Simulation summary

r²SCAN run on ScHfNi10 [Pmmm] finished: states at the Fermi level per eV per atom of its element (Sc 3d) = 0.31, states at the Fermi level per eV per atom of its element (Hf 5d) = 0.45, states at the Fermi level per eV per atom of its element (Ni 3d) = 0.66
CHGNet 0.3.0 (machine-learned potential) run on FeNi2Te4 [C2/m], (001)-plane biaxial strain: +3%, cell clamped out of plane finished: lowest optical phonon at the zone centre (negative if imaginary) = 42.66 cm⁻¹
r2SCAN+U run on hexagonal TmFeO3 [P63cm] (remark: 4f levels left out) finished: energy above hull = 5 meV/atom, density = 7.50 g/cm³, net moment without 4f moments = 0.00 μB per formula unit [experiment: TmFeO3 (Pnma): density 8.155 g/cm³ (single crystal, X-ray density, X-ray diffraction)]
HSE06 run on 4H-SiC [P63mc], chlorine–phosphorus complex (Cl_C–P_C) finished: transition level above valence band (0/-1) = 3.10 eV, transition level below conduction band (0/-1) = 0.04 eV
r2SCAN+rVV10 run on amorphous Ti69Nb17Ge14 oxide (remark: a learned potential made the glass) finished: density = 4.078 g/cm³, Young's modulus = 101.020 GPa, mean coordination of the cations = 5.381, mean bond length = 1.920 Å, formation energy = -2.988 eV/atom
r²SCAN run on Zr5In4Al [P4/m] finished: density = 7.30 g/cm³, energy above competing phases = 22 meV/atom, cohesive energy = 4.60 eV/atom, states at Fermi level = 0.59 per eV per atom
r2SCAN+rVV10 run on C15H21NO3 [P21] finished: mean Bader basin volume (C) = 8.5 Å³, mean Bader basin volume (H) = 6.5 Å³, mean Bader basin volume (O) = 14.0 Å³, mean Bader basin volume (N) = 11.4 Å³
r²SCAN run on ScCoNiIn [F-43m] (remark: metallic, and in good metals electrons carry most of the heat) finished: bulk over shear modulus = 1.68, longitudinal sound speed = 5.40 km/s, transverse sound speed = 3.11 km/s, mean sound speed = 3.46 km/s, Debye temperature = 415 K, minimum lattice thermal conductivity = 1.1 W/(m K)
r²SCAN run on Sc6PdTe2 [P-62m] finished: volume = 22 Å³ per atom
r2SCAN+rVV10 run on HfZrO4 [P-4m2], (001) surface plane finished: surface energy = 1.7 J/m²
r²SCAN run on Ca2IrPd3Ga4 [P-4m2] finished: field gradient Vzz (Ca) = -0.59 ×10²¹ V/m², field gradient's asymmetry (Ca) = 0.58, quadrupole coupling size (Ca) = 0.584 MHz, highest NQR line (Ca) = 0.121 MHz
PBEsol+DMFT at 600 K with a fixed double counting run on TiFeAs [P-62m] finished: magnetic ions' share of the states at the poorer edge of the gap by DMFT, taken as 0 if there is no gap or a wide band sets it = 0.00 %
r2SCAN+rVV10 run on Ba3NiAu [C2/m] finished: states at the Fermi level = 0.79 per eV per atom
r²SCAN run on CaLaAuSi3 [Fmmm] finished: plasma frequency = 3.13 eV, rms Fermi velocity = 4.66 ×10⁵ m/s, resistivity times mean free path = 24.5 ×10⁻¹⁶ Ω m², lowest plasma frequency = 2.65 eV, highest plasma frequency = 3.42 eV, resistivity times mean free path along best axis = 20.1 ×10⁻¹⁶ Ω m²
r²SCAN run on LaSc3Ag4 [P4/mmm] finished: interband ε2 (3 eV) = 9.3, interband ε2 (5 eV) = 5.5
r2SCAN+rVV10 run on NaSrBr2Cl [Cmcm] finished: energy above hull = 24 meV/atom, cohesive energy = 3.79 eV/atom, density = 3.68 g/cm³
r²SCAN run on orthorhombic antiperovskite Ca3PN, 600 K finished: lattice thermal conductivity within one 100 nm grain (a) = 1.5 W/(m K), lattice thermal conductivity within one 100 nm grain (b) = 1.8 W/(m K), lattice thermal conductivity within one 100 nm grain (c) = 1.7 W/(m K)
r2SCAN+U run on SmCrTeO6 [P-31c] finished: energy of formation = -2.4 eV per atom
r2SCAN+rVV10 run on PtF4 [P2/c] finished: volume = 13 Å³ per atom [experiment: PtF4 (Fdd2): volume 12.71 Å³/atom (293 K, diffraction)]
r²SCAN run on La7Ni3 [P63mc] finished: states at the Fermi level = 0.95 per eV per atom
r2SCAN with HSE06's shift run on amorphous Ge9Te80Se11 (remark: a learned potential made the glass) finished: refractive index at 1550 nm = 4.396
r2SCAN with HSE06 band edges run on La3CuO2S3 [Pnma], antisite copper on the lanthanum sublattice, growth environment most conducive to this defect, lattice site 4c (0.37, 0.25, 0.1) (remark: further charges may be stable) finished: formation energy with Fermi level at valence band top (charge -1) = 2.23 eV, formation energy with Fermi level at valence band top (charge -2) = 2.46 eV
r²SCAN run on MgTi2Ni3 [P4/mmm] finished: colour CIELAB (L*) = 71, colour CIELAB (a*) = 0.00, colour CIELAB (b*) = -6, colour CIELAB (C*) = 6
PET-OMAD-S (machine-learned potential) run on Hf3ZrC4 [Pmmm] finished: shear modulus (Hill average) = 153.6 GPa, Young's modulus (Hill average) = 374.9 GPa, Poisson's ratio (Hill average) = 0.220, longitudinal speed of sound in a polycrystal = 6.149 km/s, transverse speed of sound in a polycrystal = 3.683 km/s, elastic Debye temperature = 524.6 K
r²SCAN run on Sr6Nb2O11 [P1] (remark: signs depend on the cell's orientation) finished: second-harmonic coefficient (d31) = 0.18 pm/V, second-harmonic coefficient (d13) = -0.17 pm/V, second-harmonic coefficient (d14) = 0.02 pm/V, second-harmonic coefficient (d33) = 0.00 pm/V
r2SCANh run on LaAl2N3 [Cmc21] finished: theoretical least direct gap = 2.94 eV, theoretical band gap with spin-orbit coupling = 2.76 eV, density = 4.96 g/cm³, energy above competing phases = 45 meV/atom
r²SCAN run on FePt3Sb8 [P2/m] finished: energy of formation = -0.4 eV per atom
r2SCAN-L run on TiFe3Cd2 [P4/mmm], on the lattice of TiFe3Al2 finished: theoretical band gap = 0.0 eV
r2SCAN shifted to the HSE06 gap run on Li2CdSnS4 [Pmn21] finished: refractive index at 589 nm (along a) = 2.27, refractive index at 589 nm (along b) = 2.26, refractive index at 589 nm (along c) = 2.28
r2SCAN+rVV10 run on LaOCl (001) covered by RuAl (110) finished: spacing = 2.51 Å
r2SCAN+rVV10 run on CsNa2VSe4 [I-42m] finished: nearest neighbours (V–Se) = 2.28 Å, nearest neighbours (Na–Se) = 2.90 Å, nearest neighbours (Cs–Se) = 3.64 Å
r²SCAN run on Ta3Nb2TiC6 [P1], neutral tantalum vacancy (site 2 of 3), cell size N_atoms = 24 finished: density of states within about 0.4 eV of the Fermi level = 0.261 states/eV per atom